r2SCANh run on ScAl15Si8Se8 (C2, #5) finished: theoretical Eg = 1.9 eV
HSE06 run on MgMn2(PO4)2 (P-1, #2) finished: theoretical Eg = 5.0 eV
HSE06 run on MnZrNbO6 (P42nm, #102) finished: theoretical Eg = 2.9 eV
GLLB-SC run on orthorhombic BaSi2, -0.8% biaxial strain parallel to (010) finished: theoretical Eg = 1.6 eV; vs lab value: unstrained BaSi2 (Pnma): band gap 1.3 eV
HSE06 run on CsNaSbCl6 (P312, #149) finished: theoretical Eg = 1.0 eV
HSE06 run on CoSnO3 (R-3, #148), [0001] axis strained by -3%, remaining dimensions unchanged finished: theoretical Eg = 2.8 eV
HSE06 run on Hg5SSe4 (I4/mmm) finished: theoretical Eg = 0.0 eV
HSE06 run on AlCu3 (P4/mmm, #123) finished: theoretical Eg = 0.0 eV
PBEsol+DMFT run on Ta2Co (I4/mcm, #140), -2% biaxial strain parallel to (110) finished: theoretical Eg = 0.0 eV; vs lab value: unstrained Ta2Co (C16, I4/mcm): band gap 0 eV (a metal, no gap)
mBEEF run on Ti3TaC3 (Cmcm), +1.6% biaxial strain in the (010) plane finished: theoretical Eg = 0.0 eV
HSE06 run on Na5UO6 (C2/m) finished: theoretical Eg = 0.8 eV
HSE06 run on Hf5TaAg2 (P-4m2) finished: theoretical Eg = 0.0 eV
HSE06 run on ordered Cd0.5Zn0.5O (Pna21, #33) finished: theoretical Eg = 1.6 eV
LDA run on TaV5Nb (P-1, #2) finished: theoretical Eg = 0.0 eV
r2SCAN+rVV10 run on BaBiF5 (C2/c, #15) finished: theoretical Eg = 5.0 eV
mBJ run on BeZnO2 (I-42d, #122) finished: theoretical Eg = 4.6 eV
HSE06 run on C3H5F5O2S (P21/c, #14) finished: theoretical Eg = 6.4 eV
r2SCAN run on Rb3Ga(IO3)6 (P-1, #2) finished: theoretical Eg = 3.2 eV
HSE06 run on TbGaO3 (Pnma, #62) (remark: 4f levels left out) finished: theoretical Eg = 5.8 eV
HSE06 run on Na2CuSbS4 (Amm2, #38) finished: theoretical Eg = 0.0 eV
HSE06 run on CaSnO3 (Cmcm, #63) finished: theoretical Eg = 4.3 eV; vs lab value: CaSnO3 (Pnma): band gap 4.6 eV (powder, diffuse reflectance)
LAK run on orthorhombic Ca2Ge finished: theoretical Eg = 0.6 eV
HSE06 run on BePdI4 (Ibam, #72) finished: theoretical Eg = 2.1 eV
HSE06 run on C12H16Br2CuN8 (C2/c, #15) finished: theoretical Eg = 4.0 eV